DFT results

orthorhombic Nd2Ti2O5Se2 (Cmmm) | r²SCAN | high-frequency dielectric constant 5.79 | min. optical phonon freq. 30 cm⁻¹ | maximum phonon frequency ω_max at Γ (with NAC) 1020 cm⁻¹ | greatest of the three principal refractive indices 2.49 | largest principal Born effective charge of Ti 6.38 e
trigonal ReMoS3Se (P3m1) | LDA | density of states within about 0.2 eV of the Fermi energy 0.402 states/eV per atom
orthorhombic Gd2Ni3B6 (Cmmm) | r²SCAN | calculated Eg 0.00 eV
LiVIrIn (F-43m) | r²SCAN | heat of formation -0.36 eV/atom
AgCd2IO6 (R3) | r²SCAN | volume per atom 13.5 Å3/atom
tetragonal MgAlSi (P4/nmm) | PBE+D3(BJ) (remark: without LO-TO splitting) | ω_max(Γ) 379 cm⁻¹
Be5Al3B4 (I-42m) | r²SCAN | volume per atom 9.6 Å3/atom
trigonal TiSiC2 (P3m1), uniaxially strained by -0.5% along [0001] | GGA-PBEsol (remark: without LO-TO splitting) | ω_max(Γ) 721 cm⁻¹
triclinic SiO2 (P1), Si-site Sb (site 3 of 4), 1 in every 8 substituted | LDA | cell spin magnetic moment 1 μB | maximum atom-resolved spin moment 0.201 μB
demicheleite-(I) (BiSI) | an optimally tuned hybrid (PBE-based) | tuned amount of Fock exchange in the short range 33.9 % | mean-square spread of the Wannier orbital chosen for optimal tuning 3.06 Å²
bcc Mo | GGA-PBEsol | volume per atom 15.3 Å3/atom [expt.: volume = 15.59 Å³/atom (diffraction)]
NaSb3O8 (R-3) | r²SCAN | heat of formation -1.54 eV/atom
Ta3HfC4 (I4/mmm) | PET-OMAD-S (machine-learned potential) | heat of formation -0.80 eV/atom
tetragonal CdZnS2 (P-4m2), under biaxial strain of -2.4% in the (001) plane | GGA-PBEsol | bulk modulus B0 75 GPa
type-B CoSi2/Si interface at a doping concentration of 2.5 × 10²⁰ cm⁻³ | LDA | n-type barrier height φBn 0.381 eV | work of separation W_sep 3.24 J/m2 | depth of the Fermi level in the slab's own bands 0.00 eV | log10 of ρc for the p-type contact -9.01 Ω cm²
orthorhombic PbMoO4 (Cmcm) | HSE | calculated direct band gap 4.39 eV
rhombohedral YBO3 (R32) | r²SCAN | theoretical density 4.11 g/cm^3 | ΔE vs. competing phases 60 meV per atom | atomisation energy per atom 7.08 eV/atom
tetragonal Fe6GaAl (P4/mmm) | r²SCAN | net magnetization 1.81 μB/atom
orthorhombic Rb2MoSe4 (Pnma) | an optimally tuned hybrid (PBE-based, with a spin-orbit correction) | calculated direct–fundamental bandgap difference (optimally tuned hybrid functional) 0.00 eV
delafossite CuInO2 (R-3m), P = 9 GPa | GGA-PBEsol | lowest zone-center optical phonon frequency (negative if imaginary) 122.8 cm⁻¹ | mean phonon thermal conductivity κph at a temperature of 300 K 21.00 W m⁻¹ K⁻¹ | κph(300 K) perpendicular to the c axis 21.95 W m⁻¹ K⁻¹ | κph ∥ c at 300 K 19.10 W m⁻¹ K⁻¹ | isotropic average of the lattice thermal conductivity tensor at 300 K in the absence of isotopic disorder 21.20 W m⁻¹ K⁻¹
white tin (Sn), under biaxial strain of -1% in the (001) plane | r²SCAN | calculated Eg 0.00 eV [expt.: unstrained Sn (I41/amd): band gap = 0 eV (a metal, no gap)]
tetragonal TiNbCAs (P4/mmm) | revPBE | density of states within about 0.2 eV of the Fermi energy 0.544 states/eV per atom | mean carrier speed at the Fermi energy 5.472 10⁵ m/s
tetragonal HfSiS (P4/nmm) | r²SCAN | α_sol (flat surface) 54 % | −ε1/ε2 at 633 nm 0.00 | reflectivity at 633 nm 43 % | daylight transmittance at a film thickness of 10 nm 34 % | polarization-dependent reflectance difference (633 nm) 5 points | imaginary part of the interband dielectric function averaged over 800–2500 nm 11.7
KNaHgTe2 (P2/m) | HSE | calculated Eg 1.26 eV
α-SnTe | optB86b-vdW | theoretical density 6.36 g/cm^3 | ΔE vs. competing phases -60 meV per atom [expt.: SnTe (Fm-3m): density = 6.45 g/cm³ (298 K)]
orthorhombic UBC (Cmcm) | r²SCAN | maximum local magnetic moment 1.00 μB | net magnetization 0.00 T | magnitude of the spin polarization at the Fermi level 0.0 %
HoCuAs2 (P4/nmm) | r²SCAN | volume per atom 18.4 Å3/atom [expt.: volume = 18.34 Å³/atom (diffraction)]
orthorhombic K2CuBi (Amm2) | r²SCAN+rVV10 | net magnetization 0.00 μB/atom
orthorhombic LiSrAs (Pnma) | optB86b-vdW | net magnetization 0.00 μB/atom
rhombohedral RbCo2O3(TeO3) (R3) | HSE | calculated direct band gap 1.92 eV
rhombohedral La2MgSi2Te2 (R3m) | r²SCAN | net magnetization 0.00 μB/atom
layered α-LiAlO2, sheared by +3.38% between the [0001] and [1-100] axes | GGA-PBEsol | Hill-averaged shear modulus GH 106.9 GPa | Hill-averaged Young's modulus 258.1 GPa | strain-induced change in total energy 1.898 meV per atom | shear stress τ 2.255 GPa | Poisson's ratio (Hill) 0.208